Task: estimate the r2SCAN meta-GGA result for HfNi$_4$ in #123.
Answer: computed E$_g$ (with SOC) 0.00 eV

Q: What does r²SCAN+rVV10 give for the (110) surface plane of Ga$_2$TeSe$_2$ in #9 (remark: may be polar)?
A: The surface energy γ is 0.54 J m⁻².

Q: What does r2SCAN meta-GGA give for SrLa$_3$Pd$_8$ in #160?
A: The Sr-4d N(E$_F$) per eV per Sr atom is 0.24, the La-5d N(E$_F$) per eV per La atom is 0.52, the La-4f N(E$_F$) per eV per La atom is 0.055 and the Pd-4d N(E$_F$) per eV per Pd atom is 0.19.

Q: What does r2SCAN meta-GGA give for ordered Ba$_{0.5}$Sr$_{0.5}$B$_6$ in #225?
A: The average net Bader charge per Ba atom is 1.43 e, the average net Bader charge per Sr atom is 1.55 e and the average net Bader charge per B atom is -0.25 e.

Task: estimate the r2SCAN meta-GGA result for ScFeCoP$_2$ in #119.
Answer: average net Bader charge per Sc atom 1.62 e, average net Bader charge per Fe atom 0.08 e, average net Bader charge per Co atom -0.08 e and average net Bader charge per P atom -0.80 e

Task: estimate the r²SCAN+rVV10 result for CsCl-type PbTe.
Answer: average volume per atom 31.1 Å³ per atom
Experiment gives PbTe (Fm-3m) a volume of 33.73 Å³/atom (diffraction).

Task: estimate the r2SCAN meta-GGA result for SrTeO$_3$ in #14.
Answer: electron–LO-phonon coupling constant α$_e$ 4.37, e⁻ polaron binding energy 202 meV, Fröhlich coupling constant α for holes 7.41 and average longitudinal optical (LO) phonon energy 43 meV

Task: estimate the r2SCAN meta-GGA result for Mn3Al in I4/mmm.
Answer: shear elastic modulus 72 GPa and modulus of elasticity 174 GPa

Task: estimate the HSE06 hybrid DFT result for CaMoSbO$_6$ in #15.
Answer: computed smallest direct gap 1.87 eV

Task: estimate the r²SCAN+U result for NaFeP$_2$O$_8$ in #2.
Answer: m$_h$* (16° from a*) 2.3 m₀, m$_h$* at 11° from [1−1−1] 2.7 m₀ and m$_h$* at 8° from [01−1] 9.0 m₀

Task: estimate the r²SCAN+U result for Mn$_2$ZrF$_8$ in #82.
Answer: computed band gap 4.66 eV

Task: estimate the r²SCAN+rVV10 result for Sr$_2$Y$_4$Sb$_3$N$_2$ in #139.
Answer: K$_0$ 69 GPa

Task: estimate the r2SCAN meta-GGA result for Mg$_2$Ni$_3$IrSi$_4$ in #115 (remark: metallic, and in good metals electrons carry most of the heat).
Answer: bulk-to-shear modulus ratio 2.63, v$_l$ 6.02 km s⁻¹, transverse acoustic velocity 3.03 km s⁻¹, average sound velocity 3.39 km s⁻¹, Debye temp. 419 K and κ$_{ph}$,min 1.2 W m-1 K-1

Q: What does HSE06 + SOC give for holes in K$_3$SiTe$_3$ in #12?
A: The absolute Seebeck coefficient S(T = 300 K) at doping level N = 1e+18 cm⁻³ is 499 uV/K, the absolute Seebeck coefficient S(T = 300 K) at doping level N = 1e+19 cm⁻³ is 304 uV/K, the absolute Seebeck coefficient S(T = 300 K) at doping level N = 1e+20 cm⁻³ is 133 uV/K and the absolute Seebeck coefficient S(T = 300 K) at doping level N = 1e+21 cm⁻³ is 40 uV/K.

Task: estimate the DFT (PBEsol) result for the (10-10) surface plane of V$_4$In$_2$CN in #164 (7.8 Å film).
Answer: density of states within about 0.2 eV of the Fermi energy 0.825 states/eV per atom, spin polarization P close to the Fermi level 4.94 % and maximum local spin moment 0.770 μB

Task: estimate the r²SCAN+U shifted to the HSE06 gap result for CoPO4 in Pnma.
Answer: RI at 589 nm (along a) 2.35, refractive index along the b axis at 589 nm 1.90 and refractive index n in the crystallographic c direction at λ = 589 nm 2.20

Q: What does r2SCAN meta-GGA give for Mg$_{30}$CdZnO$_{32}$ in #123?
A: The average phonon frequency of the Mg atoms is 346 1/cm, the average phonon frequency of the Cd atoms is 170 1/cm, the average phonon frequency of the Zn atoms is 184 1/cm and the average phonon frequency of the O atoms is 442 1/cm.

Q: What does r²SCAN with HSE06's shift give for amorphous hafnium silicon oxide (Hf$_{0.62}$Si$_{0.38}$O$_2$) (remark: a learned potential made the glass)?
A: The computed optical band gap E$_g$ from the Tauc plot is 5.805 eV and the index of refraction at 633 nm is 1.866.

Task: estimate the r²SCAN+rVV10 shifted to the HSE06 gap result for Cs$_2$Np$_2$VSe$_6$ in #12.
Answer: long-wavelength index of refraction 2.48, electronic part of the relative permittivity (ε$_{el}$) 6.17, index of refraction at 589 nm 2.78, double refraction at long wavelengths 0.429, birefringence at a wavelength of 589 nm 0.936 and photon energy at which the direct absorption coefficient reaches 1 μm⁻¹ 1.47 eV

Task: estimate the r²SCAN+rVV10 result for TcO$_2$F$_3$ in #2.
Answer: elastic stiffness constant C$_{24}$ 2.5 GPa, elastic stiffness constant C$_{25}$ -0.1 GPa, elastic stiffness constant C$_{26}$ 1.4 GPa, elastic stiffness constant C$_{34}$ 0.3 GPa, elastic stiffness constant C$_{35}$ 0.9 GPa and elastic stiffness constant C$_{36}$ 2.5 GPa

Task: estimate the HSE06 hybrid DFT result for NaLi$_2$BP$_2$O$_8$ in #2.
Answer: computed band gap 7.93 eV

Task: estimate the r2SCAN meta-GGA result for Mg2Si in Fm-3m.
Answer: lattice thermal conductivity at 300 K, averaged over x, y and z 12.95 W m-1 K-1 and orientation-averaged phonon thermal conductivity at 300 K for isotopically pure material 14.09 W m-1 K-1
As measured, Mg2Si (Fm-3m) has a thermal conductivity of 7.91 W/(m K).

Task: estimate the DFT (PBEsol) result for CdGdPtGe$_2$ in #119.
Answer: lowest optical phonon frequency at Γ (imaginary shown as negative) 59.37 1/cm

Task: estimate the r²SCAN+rVV10 with HSE06 band edges result for Fe$_2$O$_3$ (0001) (R-3c) contacted by NbIr (101) (P4/mmm) (remark: this method failed a lab check: a barrier's change between two metals on one substrate).
Answer: E$_c$ − E$_F$ at the interface 0.94 eV and E$_F$ − E$_v$ at the interface 2.51 eV